First-principles data

According to r²SCAN, tetragonal Ga2ZnCuCa (space group #119) has an atomic volume of 18.2 Å³/atom.
According to r2SCANh, monoclinic HfBa23N8F24 (space group #8) has an atomic volume of 22.6 Å³/atom.
At the r²SCAN level, CaZnOSe (space group Cmc21) shows an atomic volume of 19.0 Å³/atom.
According to HSE06, rhombohedral InAu3Sc4 (space group #166) (at 3 GPa) has an atomic volume of 19.6 Å³/atom.
At the r2SCAN+rVV10 level, monoclinic NbTiAg2S4 (space group #11) shows an atomic volume of 19.3 Å³/atom.
At the r²SCAN level, rhombohedral Cr8Cu3AgSe16 (space group #160) shows an atomic volume of 20.4 Å³/atom.
In experiments on AlCl3 (C2/m), the volume is 22.09 Å³/atom (diffraction). According to r2SCAN+rVV10, monoclinic AlCl3 (space group #12) has an atomic volume of 22.1 Å³/atom.
According to PET-OMat-S (machine-learned potential), Y2Rh2Sb (space group Immm) has an atomic volume of 21.4 Å³/atom.
According to r²SCAN, hexagonal Sn3Cu2Au (space group #194) has an atomic volume of 20.0 Å³/atom.
According to r²SCAN, CaY3Pd4 (space group P4/mmm) has an atomic volume of 21.4 Å³/atom.
According to HSE06, tetragonal AlPdMg4 (space group #97) has an atomic volume of 19.7 Å³/atom.
According to r²SCAN, HgBeSe2 (space group I-42d) has an atomic volume of 22.4 Å³/atom.